Simulation summary

MnPd3Ga2 (P2/m) was studied in r²SCAN, where its maximum local spin magnetic moment μ_spin within a sphere equals 4.15 Bohr magnetons.
antiperovskite Mn₃SnN was studied in r²SCAN, where its maximum local spin magnetic moment μ_spin within a sphere equals 3.17 Bohr magnetons. Experimentally, Mn3SnN (Pm-3m) has an ordered moment of 2.5 μB (powder, for Mn, 250 K, neutron diffraction).
CrV₂S₆ (chromium vanadium sulfide) (P2/c, No. 13) was studied in r2SCAN+rVV10, where its maximum local spin magnetic moment μ_spin within a sphere equals 2.39 Bohr magnetons.
MnTeSe (F-43m, No. 216) was studied in r²SCAN, where its maximum local spin magnetic moment μ_spin within a sphere equals 3.40 Bohr magnetons and its energy of the lowest competing magnetic order relative to the lowest altermagnetic order equals -51 meV per magnetic atom.